{"compound": "GaAl6P2As5", "space_group": "R3m", "method": "r2SCAN", "lattice constant a [Å]": 3.972, "lattice constant c [Å]": 68.13, "density [g/cm³]": 3.575, "mean distance to the nearest neighbour [Å]": 2.418}
{"compound": "A15 Mo3Si", "method": "r2SCAN", "lattice constant a [Å]": 4.885, "density [g/cm³]": 9.001, "mean distance to the nearest neighbour [Å]": 2.515, "experiment": "a = 4.89 Å (cubic), density = 8.97 g/cm³ (A15, from lattice constants, X-ray)"}
{"compound": "Zr3GeO8", "space_group": "I-42m, No. 121", "method": "r2SCAN", "lattice constant a [Å]": 5.015, "lattice constant c [Å]": 10.49, "experiment": "a = 5.005, c = 10.452 Å (diffraction)"}
{"compound": "MgCN2", "space_group": "P63/mmc", "method": "HSE06", "lattice constant a [Å]": 3.274, "lattice constant c [Å]": 9.399, "density [g/cm³]": 2.449, "mean distance to the nearest neighbour [Å]": 1.465, "shortest distance between two atoms [Å]": 1.219}
{"compound": "IrRhZnAl", "space_group": "F-43m, No. 216", "method": "r2SCAN", "lattice constant a [Å]": 5.975}
{"compound": "InGa4As5", "space_group": "Imm2", "method": "r2SCAN", "lattice constant a [Å]": 4.064, "lattice constant b [Å]": 20.36, "lattice constant c [Å]": 5.757, "density [g/cm³]": 5.357, "mean distance to the nearest neighbour [Å]": 2.469}
{"compound": "Ti2SiGe", "space_group": "C2/m", "system": "-1% biaxial strain in the (100) plane", "method": "r2SCAN", "lattice constant a [Å]": 8.503, "lattice constant b [Å]": 3.612, "lattice constant c [Å]": 8.829, "density [g/cm³]": 5.393, "mean distance to the nearest neighbour [Å]": 2.619, "shortest distance from Ge to its first shell of neighbours [Å]": 2.625}
{"compound": "C28H16N2", "space_group": "C2/c, No. 15", "system": "at 1.5 GPa", "method": "rVV10", "lattice constant a [Å]": 10.52, "lattice constant b [Å]": 23.73, "lattice constant c [Å]": 6.867, "density [g/cm³]": 1.493, "mean distance to the nearest neighbour [Å]": 1.168, "shortest distance from N to its first shell of neighbours [Å]": 1.346, "experiment": "C28H16N2 (C2/c): a = 11.053, b = 23.965, c = 7.263 Å (190 K, on the paper's own axes)"}
{"compound": "Si5C", "space_group": "P3m1, No. 156", "system": "at 2 GPa", "method": "r2SCAN", "lattice constant a [Å]": 3.571, "lattice constant c [Å]": 8.942, "density [g/cm³]": 2.563, "mean distance to the nearest neighbour [Å]": 2.119, "shortest distance from C to its first shell of neighbours [Å]": 1.908, "longest distance from C to its first shell of neighbours [Å]": 2.135}
{"compound": "PbCl2-type SnCl2", "method": "r²SCANh", "lattice constant a [Å]": 8.081, "lattice constant b [Å]": 4.279, "lattice constant c [Å]": 9.746, "experiment": "a = 7.793, b = 4.43, c = 9.207 Å (diffraction, on the paper's own axes)"}
{"compound": "CsH2N", "space_group": "P1, No. 1", "system": "O substituting for N (ON), 1 in 8", "method": "PBEsol", "lattice constant a [Å]": 4.293, "lattice constant b [Å]": 4.667, "lattice constant c [Å]": 4.699, "mean distance from the doped site to its 2 nearest neighbours [Å]": 0.995, "change in volume per atom [%]": 8.159}
{"compound": "Ca4PrO(BO3)3", "space_group": "Cm", "method": "r²SCAN+rVV10", "lattice constant a [Å]": 8.112, "lattice constant b [Å]": 15.944, "lattice constant c [Å]": 3.604, "cell angle β [degrees]": 101.37, "experiment": "a = 8.135, b = 16.067, c = 3.602 Å (295 K, powder XRD, on the paper's own axes)"}